DFT results

## Gd$_{2}$ZnS$_{4}$ (Fd$\bar{3}$m, #227)
PBE results
largest local moment: 6.88 μ_B
saturation magnetisation μ_0M_s: 0.00 T
magnetic energy difference ΔE = E$_{other}$ − E$_{FM}$ (lowest-energy other order): -5 meV per magnetic atom

## Mn$_{4}$O$_{7}$ (P$\bar{1}$, #2)
r2SCAN+U results
largest local moment: 3.27 μ_B
saturation magnetisation μ_0M_s: 1.48 T
magnetic energy difference ΔE = E$_{other}$ − E$_{FM}$ (lowest-energy other order): 11.7 meV per magnetic atom

## chromium sesquiselenide (Cr$_{2}$Se$_{3}$) (R$\bar{3}$c, #167)
r²SCAN results
largest local moment: 2.95 μ_B
saturation magnetisation μ_0M_s: 0.70 T
magnetic energy difference ΔE = E$_{other}$ − E$_{FM}$ (lowest-energy other order): 39 meV per magnetic atom
experimental value: Cr2Se3 (R-3): ordered moment = 2.6 μB (for Cr, 6.5 K, quoted from the magnetic structure study of Adachi et al.)

## RbVF3 (Pm-3m)
r2SCAN+U results
largest local moment: 2.28 μ_B
saturation magnetisation μ_0M_s: 0.00 T
magnetic energy difference ΔE = E$_{other}$ − E$_{FM}$ (lowest-energy other order): -32 meV per magnetic atom

## Li2AlMoO4 (P2/c)
r2SCAN+U results
largest local moment: 1.64 μ_B
saturation magnetisation μ_0M_s: 0.00 T
magnetic energy difference ΔE = E$_{other}$ − E$_{FM}$ (lowest-energy other order): -737 meV per magnetic atom

## HfMnB$_{4}$ (P6/mmm, #191)
r²SCAN results
largest local moment: 2.91 μ_B
saturation magnetisation μ_0M_s: 0.00 T
absolute DOS spin polarization at E$_{F}$: 0.0 %
magnetic energy difference ΔE = E$_{other}$ − E$_{FM}$ (lowest-energy other order): -163 meV per magnetic atom

## Li3Fe2O5 (C2/m)
r2SCAN+U results
largest local moment: 3.94 μ_B
saturation magnetisation μ_0M_s: 0.00 T
magnetic energy difference ΔE = E$_{other}$ − E$_{FM}$ (lowest-energy other order): -12 meV per magnetic atom

## TiMn$_{2}$Pt$_{3}$Sb$_{3}$ (Imm2, #44)
r²SCAN results
largest local moment: 4.24 μ_B
saturation magnetisation μ_0M_s: 0.58 T
absolute DOS spin polarization at E$_{F}$: 100 %
magnetic energy difference ΔE = E$_{other}$ − E$_{FM}$ (lowest-energy other order): 38 meV per magnetic atom

## TcO$_{2}$·2H$_{2}$O (C2/m, #12)
r2SCAN+rVV10 results
largest local moment: 1.64 μ_B
saturation magnetisation μ_0M_s: 0.00 T
magnetic energy difference ΔE = E$_{other}$ − E$_{FM}$ (lowest-energy other order): -101 meV per magnetic atom

## CaTh$_{2}$S$_{4}$ (I$\bar{4}$2d, #122)
r²SCAN results
remark: the magnetic order is undecided
largest local moment: 0.04 μ_B
saturation magnetisation μ_0M_s: 0.02 T
absolute DOS spin polarization at E$_{F}$: 7 %
magnetic energy difference ΔE = E$_{other}$ − E$_{FM}$ (lowest-energy other order): 0.2 meV per magnetic atom

## LiNiF$_{4}$ (C2/m, #12)
r2SCAN+U results
largest local moment: 0.94 μ_B
saturation magnetisation μ_0M_s: 0.00 T
magnetic energy difference ΔE = E$_{other}$ − E$_{FM}$ (lowest-energy other order): -4 meV per magnetic atom

## Pr$_{2}$Ti$_{2}$O$_{3}$Se$_{2}$ (I4/mmm, #139)
r²SCAN results
remark: 4f moments left out
largest local moment: 0.85 μ_B
saturation magnetisation μ_0M_s: 0.00 T
absolute DOS spin polarization at E$_{F}$: 0.0 %
magnetic energy difference ΔE = E$_{other}$ − E$_{FM}$ (lowest-energy other order): -108 meV per magnetic atom

## EuIr2BeSi (I4mm)
PBE results
largest local moment: 6.65 μ_B
saturation magnetisation μ_0M_s: 0.98 T
absolute DOS spin polarization at E$_{F}$: 59 %
magnetic energy difference ΔE = E$_{other}$ − E$_{FM}$ (lowest-energy other order): 29 meV per magnetic atom

## TiVO$_{3}$ (R3c, #161)
r2SCAN+U+rVV10 results
largest local moment: 1.94 μ_B
saturation magnetisation μ_0M_s: 0.00 T
magnetic energy difference ΔE = E$_{other}$ − E$_{FM}$ (lowest-energy other order): -64 meV per magnetic atom

## EuMgSi (Pnma, #62)
r²SCAN results
largest local moment: 6.83 μ_B
saturation magnetisation μ_0M_s: 1.14 T
absolute DOS spin polarization at E$_{F}$: 100 %
magnetic energy difference ΔE = E$_{other}$ − E$_{FM}$ (lowest-energy other order): 23 meV per magnetic atom
experimental value: ordered moment = 6.74 μB (for Eu, 5.5 K, neutron powder diffraction), saturation moment per atom = 2.3 μB (powder, 3 K, vibrating sample magnetometry)

## KGdGeSe$_{4}$ (P2$_{1}$, #4)
PBE results
largest local moment: 6.91 μ_B
saturation magnetisation μ_0M_s: 0.00 T
magnetic energy difference ΔE = E$_{other}$ − E$_{FM}$ (lowest-energy other order): -1 meV per magnetic atom

## Eu$_{2}$TeF$_{2}$ (I4/mmm, #139)
BEEF-vdW results
largest local moment: 6.77 μ_B
saturation magnetisation μ_0M_s: 1.39 T
magnetic energy difference ΔE = E$_{other}$ − E$_{FM}$ (lowest-energy other order): 4 meV per magnetic atom

## YUAs$_{2}$ (R$\bar{3}$m, #166)
PBE results
largest local moment: 2.08 μ_B
saturation magnetisation μ_0M_s: 0.00 T
absolute DOS spin polarization at E$_{F}$: 0.0 %
magnetic energy difference ΔE = E$_{other}$ − E$_{FM}$ (lowest-energy other order): -12 meV per magnetic atom

## Mn2TeO6 (P42/mnm)
r2SCAN+U results
largest local moment: 3.42 μ_B
saturation magnetisation μ_0M_s: 0.00 T
magnetic energy difference ΔE = E$_{other}$ − E$_{FM}$ (lowest-energy other order): -24 meV per magnetic atom

## MnSe (P-43m)
r²SCAN results
largest local moment: 4.45 μ_B
saturation magnetisation μ_0M_s: 1.04 T

## LiRhTl$_{2}$ (P4/mmm, #123)
r²SCAN results
remark: the magnetic order is undecided
largest local moment: 0.26 μ_B
saturation magnetisation μ_0M_s: 0.04 T
absolute DOS spin polarization at E$_{F}$: 22 %
magnetic energy difference ΔE = E$_{other}$ − E$_{FM}$ (lowest-energy other order): 2 meV per magnetic atom

## BeMn$_{2}$O$_{4}$ (Pnma, #62)
r2SCAN+U results
largest local moment: 3.49 μ_B
saturation magnetisation μ_0M_s: 0.70 T
magnetic energy difference ΔE = E$_{other}$ − E$_{FM}$ (lowest-energy other order): -27.4 meV per magnetic atom

## Cr$_{2}$ReO$_{6}$ (P4$_{2}$/mnm, #136)
r2SCAN+rVV10 results
largest local moment: 2.37 μ_B
saturation magnetisation μ_0M_s: 0.89 T
magnetic energy difference ΔE = E$_{other}$ − E$_{FM}$ (lowest-energy other order): 3 meV per magnetic atom
experimental value: ordered moment = 1.63 μB (for Cr, 2 K, neutron powder diffraction)

## Fe$_{3}$Al$_{2}$B$_{3}$O$_{12}$ (Ia$\bar{3}$d, #230)
r2SCAN+U results
largest local moment: 4.04 μ_B
saturation magnetisation μ_0M_s: 0.00 T
magnetic energy difference ΔE = E$_{other}$ − E$_{FM}$ (lowest-energy other order): -12 meV per magnetic atom

## KCoO$_{2}$ (P4$_{1}$2$_{1}$2, #92)
r2SCAN+U results
largest local moment: 2.73 μ_B
saturation magnetisation μ_0M_s: 0.00 T
magnetic energy difference ΔE = E$_{other}$ − E$_{FM}$ (lowest-energy other order): -254 meV per magnetic atom

## LiCrGe$_{2}$O$_{6}$ (C2/c, #15)
r2SCAN+U results
remark: the magnetic order is undecided
largest local moment: 2.39 μ_B
saturation magnetisation μ_0M_s: 0.31 T
magnetic energy difference ΔE = E$_{other}$ − E$_{FM}$ (lowest-energy other order): 0.0 meV per magnetic atom
experimental value: LiCrGe2O6 (P21/c): ordered moment = 2.33 μB (for Cr)

## NbVB (Cmcm)
r²SCAN results
remark: the magnetic order is undecided
largest local moment: 0.27 μ_B
saturation magnetisation μ_0M_s: 0.00 T
absolute DOS spin polarization at E$_{F}$: 0.0 %
magnetic energy difference ΔE = E$_{other}$ − E$_{FM}$ (lowest-energy other order): 0.0 meV per magnetic atom

## Fe$_{7}$PdN (I$\bar{4}$m2, #119)
r²SCAN results
largest local moment: 3.04 μ_B
saturation magnetisation μ_0M_s: 2.21 T
absolute DOS spin polarization at E$_{F}$: 48 %
magnetic energy difference ΔE = E$_{other}$ − E$_{FM}$ (lowest-energy other order): 126 meV per magnetic atom

## CuFeO(PO$_{4}$) (C2/c, #15)
r2SCAN+rVV10 results
largest local moment: 3.90 μ_B
saturation magnetisation μ_0M_s: 0.00 T
magnetic energy difference ΔE = E$_{other}$ − E$_{FM}$ (lowest-energy other order): -86 meV per magnetic atom

## ThFe$_{2}$Si$_{2}$ (I4/mmm, #139)
r²SCAN results
largest local moment: 2.31 μ_B
saturation magnetisation μ_0M_s: 0.00 T
absolute DOS spin polarization at E$_{F}$: 0.0 %
magnetic energy difference ΔE = E$_{other}$ − E$_{FM}$ (lowest-energy other order): -43 meV per magnetic atom

## LaMnGa (P4/nmm, #129)
r²SCAN results
largest local moment: 3.96 μ_B
saturation magnetisation μ_0M_s: 0.00 T
absolute DOS spin polarization at E$_{F}$: 0.0 %
magnetic energy difference ΔE = E$_{other}$ − E$_{FM}$ (lowest-energy other order): -86.5 meV per magnetic atom

## ZnMoF$_{6}$ (R$\bar{3}$, #148)
r2SCAN+U results
remark: the magnetic order is undecided
largest local moment: 1.13 μ_B
saturation magnetisation μ_0M_s: 0.22 T
magnetic energy difference ΔE = E$_{other}$ − E$_{FM}$ (lowest-energy other order): 0.0 meV per magnetic atom